| Formula | Symmetry | Case | Method | Remark | Result | experiment |
|---|---|---|---|---|---|---|
| Bi2CaPd3 | C2/m | - | DFT (r2SCAN) | - | permittivity at 633 nm (ε1) -2.7; permittivity at 633 nm (ε2) 14 | - |
| Bi2O4Sr | I4_1 | - | DFT (r2SCAN) | - | bulk modulus 52 GPa | - |
| alpha-quartz O2Si | P3_221 | - | DFT (r2SCAN) | - | field gradient Vzz (Si) 0.75 ×10²¹ V/m²; field gradient's asymmetry (Si) 0.57; field gradient Vzz (O) 9.10 ×10²¹ V/m²; field gradient's asymmetry (O) 0.20; quadrupole coupling size (O) 5.63 MHz; highest NQR line (O) 1.68 MHz | O2Si (P41212): field gradient asymmetry = 0.125 (for O), quadrupole coupling = 5.3 MHz (for O, for ¹⁷O) |
| double perovskite Ba2MgO6W | Fm-3m | - | GW (G0W0 from r²SCAN) | - | computed band gap 4.79 eV | - |
| beta-As2Te3 | - | - | r²SCAN+rVV10 | - | bulk over shear modulus 1.49; longitudinal sound speed 3.19 km/s; transverse sound speed 1.90 km/s; mean sound speed 2.10 km/s; Debye temperature 205 K; minimum lattice thermal conductivity 0.42 W/(m K) | As2Te3 (C2/m): transverse speed of sound = 1 km/s (single crystal), Debye temperature = 179 K (polycrystal, calorimetric, low-temperature specific heat); As2Te3 (amorphous): longitudinal speed of sound = 1.6 km/s (295 K, stress wave across film thickness, picosecond pump-probe) |
| Ag2Al2S3Se | C2 | N at the S position (N_S), 2b lattice site, (x, y, z) = (0, 0.72, 0.5), growth limit where this defect forms most easily | r²SCAN with HSE06 band edges | - | formation energy with Fermi level in mid gap 2.02 eV | - |
| amorphous In53Sn34Ga13 oxide | - | - | r²SCAN+rVV10 | a learned potential made the glass | mean Born charge (Ga) 2.98 e; mean Born charge (In) 3.31 e; mean Born charge (O) -2.10 e; mean Born charge (Sn) 4.03 e | - |
| HfNbC2 | R-3m | +3% biaxial strain in the (11-20) plane | DFT (r2SCAN) | - | strain normal to the (11-20) plane -1.443 % | - |